ThCr2Si2-type LaIr$_{2}$Si$_{2}$; PBEsol; average volume per atom: 17.2 Å³ per atom [observed: volume = 17.18 Å³/atom (diffraction)]